Experiment gives LaAlO3 (R-3c) a thermal conductivity of 11.5 W/(m K) (295 K, dc heated bar). According to Boltzmann equation in PBEsol, rhombohedral LaAlO<sub>3</sub> (temperature: 300) has a mean lattice thermal conductivity at 300 K by the Boltzmann equation in PBEsol of 7.71 W/(m K), a lattice thermal conductivity in its worst direction at 300 K by the Boltzmann equation in PBEsol of 7.03 W/(m K), a ratio of the best direction's lattice thermal conductivity to the worst's at 300 K by the Boltzmann equation in PBEsol of 1.29, a mean width of the phonons, as a share of their frequency, at 300 K by the Boltzmann equation in PBEsol of 2.38 % and a share of the lattice thermal conductivity that is tunnelling between modes at 300 K by the Boltzmann equation in PBEsol of 9.96 %.